First-principles data

| crystal | symmetry | system | theory | remark | total (electronic + ionic) dielectric constant | experimental value |
|---|---|---|---|---|---|---|
| La$_2$Se$_2$S | #164 | - | DFT-PBEsol | doubtful: it relaxed to a cell whose proportions differ from the given one's by over 8% | 26 | - |
| scheelite-type silver pertechnetate | #88 | - | DFT-r2SCAN | - | 9 | - |
| Ti$_3$Pb$_2$O$_8$ | #12 | - | r²SCAN+rVV10 | - | 52 | - |
| ordered ZnS$_{0.5}$Se$_{0.5}$ | #115 | (001) plane strained biaxially by +4.5%, remaining dimensions unchanged | DFT-PBEsol | doubtful | 11 | - |
| SnSrLi$_2$S$_4$ | #121 | under 3 GPa | DFT-r2SCAN | - | 9 | - |
| ordered Mg$_{0.5}$Zn$_{0.5}$O | #160 | (0001) biaxial strain, ε = +1.6% | DFT-PBEsol | - | 8 | - |
| TiO(SeO3) | P21/c | - | DFT-HSE06 | - | 11 | - |
| aluminum arsenide | - | under 2 GPa | DFT (LDA) | - | 11 | AlAs (zincblende, F-43m) at ambient pressure: static permittivity 10.1 (300 K) |
| Ra2BaI3F3 | Cmme | - | DFT-r2SCAN | - | 9 | - |
| PtTiSi | #216 | - | DFT-PBE | - | 23 | - |
| β-gallium(II) sulfide | #194 | - | r²SCAN+rVV10 | - | 8 | static permittivity 8.63 (average over crystal directions) |
| hexagonal InGaO3 | P63/mmc | +1.5% uniaxial strain along [0001], other dimensions held | DFT-PBEsol | - | 13 | - |
| Dion–Jacobson Ta$_3$Ba$_2$CsO$_{10}$ | - | - | DFT-r2SCAN | - | 28 | - |
| Hf$_3$Cl$_{10}$ | #2 | - | DFT-PBEsol | - | 6 | - |
| ordered Ga$_{0.5}$Al$_{0.5}$N | #156 | - | DFT (LDA) | - | 9 | - |
| barium zinc fluoride | #88 | - | DFT-r2SCAN | - | 11 | - |
| ordered Sn$_{0.5}$Ge$_{0.5}$Te | #8 | - | r²SCAN+rVV10 | - | 130 | - |
| zinc-blende germanium carbide | - | +2.4% uniaxial deformation along [111] | DFT-r2SCAN | - | 11 | - |
| silica | #87 | - | r²SCAN+rVV10 | - | 4 | SiO2 (amorphous, fused quartz): static permittivity 3.9 (at 1 MHz) |
| MoO2Cl2·H2O | Pmn21 | - | r²SCAN+rVV10 | - | 6 | - |
| barium cyanamide | #140 | - | DFT-r2SCAN | - | 12 | - |
| hafnium tetrachloride | #13 | +1% uniaxial deformation along [100] | PBE+D3(BJ) | - | 6 | - |
| Mo$_4$K$_2$O$_{13}$ | #168 | - | DFT-r2SCAN | - | 25 | - |
| Li2MgSiO4 | I-4 | - | DFT-HSE06 | - | 6 | - |